We ran r2SCAN+D3(BJ) on monoclinic PdSe2 and found that its volumetric mass density is 7.193 g/cc, its mean nearest-neighbour distance is 2.469 angstrom, its length of lattice vector a is 10.93 angstrom, its b-axis length is 4.082 angstrom, its c-axis length is 6.665 angstrom and its lattice parameter β (conventional cell) is 124.8 °. In the lab, PdSe2 (C2/c) shows a = 10.928, b = 4.154, c = 6.71 Å (single crystal, single-crystal X-ray diffraction, on the paper's own axes). In the lab, PdSe2 (distorted pyrite-type orthorhombic, Pbca) shows a density of 6.77 g/cm³.

We ran r²SCAN on Co8Al in I4/mmm and found that its volumetric mass density is 8.30 g/cc, its E_coh is 4.67 eV atom⁻¹ and its D(E_F) is 0.57 per eV per atom.

We ran r2SCAN+rVV10 on Ir2N in P-3m1 and found that its volumetric mass density is 18.12 g/cc, its E_coh is 6.25 eV atom⁻¹ and its D(E_F) is 0.777 per eV per atom.

We ran r2SCAN+rVV10 on glassy zinc tin indium oxide (Sn/(Zn+Sn+In) = 0.37, In/(Zn+Sn+In) = 0.21) (remark: a learned potential made the glass) and found that its specific mass is 6.36 g/cc.

We ran r²SCAN on Mn6CoRh in P4/mmm and found that its volumetric mass density is 7.62 g/cc.

When EuGa2Al2 in I4/mmm is calculated with r²SCAN, the volumetric mass density is 5.75 g/cc.

When Ca2NiC2 in C2/c is calculated with r²SCAN, the volumetric mass density is 3.17 g/cc, the formation energy ΔE_cp relative to the most competing phases is 58 meV atom⁻¹, the E_coh is 4.99 eV atom⁻¹ and the D(E_F) is 0.48 per eV per atom.

When Y2NiPtGa4Al8 in I4/mmm is calculated with r²SCAN, the volumetric mass density is 5.452 g/cc, the mean nearest-neighbour distance is 2.517 angstrom, the length of lattice vector a is 5.855 angstrom, the c-axis length is 16.46 angstrom and the mean bond length between the Ni site and its 8 nearest neighbours is 2.430 angstrom.

We ran r2SCAN+rVV10 on Ni2Zr3S6 in P31m and found that its volumetric mass density is 4.84 g/cc, its formation energy ΔE_cp relative to the most competing phases is -4 meV atom⁻¹ and its E_coh is 5.72 eV atom⁻¹.

We ran r2SCAN+rVV10 on La3InC24 in P-6m2 and found that its volumetric mass density is 4.14 g/cc, its formation energy ΔE_cp relative to the most competing phases is 74 meV atom⁻¹, its E_coh is 7.22 eV atom⁻¹ and its D(E_F) is 0.26 per eV per atom.

When CsSb4O6Cl in P6/mmm is calculated with r²SCAN, the volumetric mass density is 4.41 g/cc, the formation energy ΔE_cp relative to the most competing phases is 53 meV atom⁻¹ and the E_coh is 3.90 eV atom⁻¹.

We ran r2SCAN+rVV10 on SrP3 in C2/m and found that its volumetric mass density is 3.42 g/cc, its formation energy ΔE_cp relative to the most competing phases is -41 meV atom⁻¹, its E_coh is 3.94 eV atom⁻¹ and its D(E_F) is 0.01 per eV per atom.

We ran r2SCAN+rVV10 on KDyZnSe3 in Cmcm and found that its volumetric mass density is 5.22 g/cc and its formation energy ΔE_cp relative to the most competing phases is 18 meV atom⁻¹.

When ordered Cs0.5K0.5BaSb in P-6m2 (superlattice with a 2 + 2 repeat) is calculated with HSE, the volumetric mass density is 4.677 g/cc, the mean nearest-neighbour distance is 3.597 angstrom, the length of lattice vector a is 6.118 angstrom, the c-axis length is 15.12 angstrom, the mean interatomic distance between potassium and its 14 nearest neighbouring atoms is 3.946 angstrom and the mean interatomic distance between cesium and its 14 nearest neighbouring atoms is 4.002 angstrom.

When TiNbO4 in Pc is calculated with r2SCAN+U, the volumetric mass density is 5.01 g/cc and the formation energy ΔE_cp relative to the most competing phases is -13 meV atom⁻¹.

We ran r²SCAN on MoPt2-type VPt2 and found that its volumetric mass density is 16.78 g/cc, its formation energy ΔE_cp relative to the most competing phases is -40 meV atom⁻¹ and its D(E_F) is 0.54 per eV per atom.